DFT results

SrPd2 in P63/mmc was studied in DFT (r2SCAN), where its mean Bader basin volume (Sr) equals 17.8 Å³ and its mean Bader basin volume (Pd) equals 21.5 Å³.
Within DFT (r2SCAN), MgTeO3 in Pnma is found to have an elastic constant (C11) of 184 GPa, an elastic constant (C12) of 49.6 GPa, an elastic constant (C13) of 51.5 GPa, an elastic constant (C22) of 150 GPa, an elastic constant (C23) of 67.9 GPa and an elastic constant (C33) of 174 GPa.
FeVO4 (iron(III) vanadate) in I-4 was studied in r2SCAN+U, where its formation energy equals -2.01 eV/atom. In the lab, FeVO4 (P-1) shows a formation enthalpy of -277.72 kcal/mol (298 K).
Within hybrid DFT (HSE06), ScNiRhSn in F-43m is found to have a sizes of the largest moments within atomic spheres (Ni) of 0.83 μB.
TiFeZn2 in F-43m was studied in DFT (r2SCAN), where its volume equals 13.9 Å³/atom.
Within r2SCAN+rVV10 shifted to the HSE06 gap, Ba4Te3Se in Cmmm is found to have a calculated onset above band gap of 0.36 eV, an onset of direct absorption at 10 per μm of 2.90 eV, a direct absorption at 589 nm of 0.00 per μm and an efficiency of an ideal solar cell 0.5 μm thick by direct absorption of 7.9 %.
A (110) film of Ta5W4Ru (about 9 Å thick, with Cu for the outermost Ru) was studied in DFT-PBEsol, where its work function equals 4.82 eV.
SrNiAuP in P4/nmm was studied in DFT (r2SCAN), where its field gradient Vzz (Sr) equals -5.06 ×10²¹ V/m², its field gradient's asymmetry (Sr) equals 0.00, its quadrupole coupling size (Sr) equals 37.3 MHz, its highest NQR line (Sr) equals 6.22 MHz, its field gradient Vzz (Ni) equals 0.89 ×10²¹ V/m² and its field gradient's asymmetry (Ni) equals 0.00.
Within r2SCAN+rVV10, SrThP2S8 in P42/mbc (absolute temperature 600 K) is found to have a lattice thermal conductivity of 0.94 W/(m K), an isotopically pure lattice thermal conductivity of 0.94 W/(m K), a lattice thermal conductivity in 100 nm grains of 0.69 W/(m K), a lattice thermal diffusivity of 0.58 mm²/s, an isochoric heat capacity of 1.61 MJ/(m³ K) and a heat capacity weighted anharmonic linewidth percent of frequency of 4.7.
Within r2SCAN+rVV10, Ba2PCl in R-3m is found to have a volume of 34.8 Å³/atom. In the lab, it shows a volume of 35.15 Å³/atom (diffraction).
AgAlTe2 (silver aluminum ditelluride) in I-42d was studied in DFT-PBEsol, where its formation energy equals -0.29 eV/atom.
CrFe4Ga in Imma was studied in DFT (r2SCAN), where its field gradient Vzz (Cr) equals -1.61 ×10²¹ V/m², its field gradient's asymmetry (Cr) equals 0.45, its quadrupole coupling size (Cr) equals 5.85 MHz, its highest NQR line (Cr) equals 3.02 MHz, its field gradient Vzz (Ga) equals 1.93 ×10²¹ V/m² and its field gradient's asymmetry (Ga) equals 0.90.
Y2PtTe in R3m was studied in DFT (r2SCAN) (remark: doubtful), where its resistivity from phonons at 300 K (in the basal plane) equals 66.35 μΩ cm, its resistivity from phonons at 300 K (along c) equals 106.9 μΩ cm, its electron-phonon coupling constant λ equals 0.312 and its electrons' mean free path at 300 K equals 7.600 nm.
Within hybrid DFT (HSE06), CoSc6Se5 in C2/m is found to have a sizes of the largest moments within atomic spheres (Co) of 1.18 μB and a sizes of the largest moments within atomic spheres (Sc) of 0.15 μB.
Within DFT (r2SCAN), TiMoCo3Pt3 in P-4m2 ((001) biaxial strain, ε = -1.5%) is found to have a density of states within about 0.2 eV of the Fermi level of 0.639 states/eV per atom, a spin polarisation near the Fermi level of -29.75 % and a largest spin moment on one atom of 1.763 μB.
Within DFT (r2SCAN), BaPd2Ag in R-3m is found to have a resistivity times mean free path along worst axis of 56.3 ×10⁻¹⁶ Ω m².
SrAgGe2 in Pnma was studied in DFT (r2SCAN), where its absorption of a small sphere in water (400 to 700 nm) equals 12 μm²/μm³ and its absorption of a small sphere in water (700 to 1350 nm) equals 7.0 μm²/μm³.
Pt6Cu5Si in Immm was studied in DFT (r2SCAN), where its resistivity times mean free path along worst axis equals 12.3 ×10⁻¹⁶ Ω m².
Within DFT (r2SCAN), ZrIrZn in Cmcm is found to have an electrons per atom (filled shells, Zr 4d) of 3.1, a band centre from the Fermi level (filled shells, Zr 4d) of -2.60 eV, an electrons per atom (filled shells, Ir 5d) of 8.1, a band centre from the Fermi level (filled shells, Ir 5d) of -3.03 eV, an electrons per atom (filled shells, Zn 3d) of 9.9 and a band centre from the Fermi level (filled shells, Zn 3d) of -7.53 eV.
Sr14Nb6O29 in P1 was studied in DFT (r2SCAN), where its mean Bader charge (Sr) equals 1.61 e, its mean Bader charge (Nb) equals 2.75 e and its mean Bader charge (O) equals -1.35 e.
PbAl2SnO6 in Amm2 was studied in BLYP, where its formation energy equals -2.08 eV/atom.
Within DFT (r2SCAN), Sr2RhPt3In4 in P-4m2 is found to have an interband ε2 (0.5 eV) of 93, an interband ε2 (0.75 eV) of 70, an interband ε2 (1 eV) of 38, an interband ε2 (1.25 eV) of 27, an interband ε2 (1.5 eV) of 20 and an interband ε2 (2 eV) of 14.
Ta6Ru5Pt in Immm was studied in DFT (r2SCAN), where its electrons per atom (filled shells, Ta 5d) equals 3.8, its band centre from the Fermi level (filled shells, Ta 5d) equals -3.11 eV, its electrons per atom (filled shells, Ru 4d) equals 7.3, its band centre from the Fermi level (filled shells, Ru 4d) equals -3.12 eV, its electrons per atom (filled shells, Pt 5d) equals 8.8 and its band centre from the Fermi level (filled shells, Pt 5d) equals -4.46 eV.
Mg5Rh4Ag in P4/mmm was studied in DFT (r2SCAN), where its interband ε2 (0.5 eV) equals 60, its interband ε2 (0.75 eV) equals 35, its interband ε2 (1 eV) equals 29, its interband ε2 (1.25 eV) equals 20, its interband ε2 (1.5 eV) equals 20 and its interband ε2 (2 eV) equals 14.
Within r2SCAN with HSE06 band edges, an interstitial H atom (H(i)) in SrMgSbF in P4/nmm (optimal growth conditions for forming the defect) is found to have a formation energy with Fermi level at valence band top (charge +1) of 1.15 eV and a formation energy with Fermi level at valence band top (charge -1) of 2.38 eV.
Within DFT (r2SCAN), α-sodium disulphide in P-62m is found to have a gap slope with pressure of -33.0 meV/GPa, a calculated gap slope with log volume of 0.98 eV, a calculated least direct gap slope with log volume of -0.56 eV and a hydrostatic bulk modulus of 29.7 GPa.
LiGd(CN2)2 in P21/m was studied in DFT (r2SCAN), where its electrons per atom (filled shells, N 2p) equals 3.9 and its band centre from the valence band top (filled shells, N 2p) equals -3.22 eV.
Ba2Mn3Bi2O2 in I4/mmm was studied in DFT (r2SCAN), where its plasma frequency equals 0.59 eV, its rms Fermi velocity equals 1.77 ×10⁵ m/s, its resistivity times mean free path equals 300 ×10⁻¹⁶ Ω m², its lowest plasma frequency equals 0.23 eV, its highest plasma frequency equals 0.70 eV and its resistivity times mean free path along best axis equals 218 ×10⁻¹⁶ Ω m².
Within DFT (r2SCAN), Ca2CuAu7 in P-4m2 is found to have a states at the Fermi level per eV per atom of its element (Ca 3d) of 0.38, a states at the Fermi level per eV per atom of its element (Cu 3d) of 0.15 and a states at the Fermi level per eV per atom of its element (Au 5d) of 0.094.
Within DFT (r2SCAN), Mn5PdPt4 in Pmmm is found to have a net magnetic moment of 0.00 μB/atom.
La2Pt in I4/mcm was studied in PET-OMat-S (machine-learned potential), where its shear modulus (Hill average) equals 14.10 GPa, its Young's modulus (Hill average) equals 38.98 GPa, its elastic constant C11 equals 91.12 GPa, its elastic constant C12 equals 59.18 GPa, its elastic constant C13 equals 31.31 GPa and its elastic constant C33 equals 78.54 GPa.
Within DFT (r2SCAN), LaYInGa in F-43m is found to have an interband ε2 (0.5 eV) of 7.3, an interband ε2 (0.75 eV) of 21, an interband ε2 (1 eV) of 30, an interband ε2 (1.25 eV) of 54, an interband ε2 (1.5 eV) of 39 and an interband ε2 (2 eV) of 25.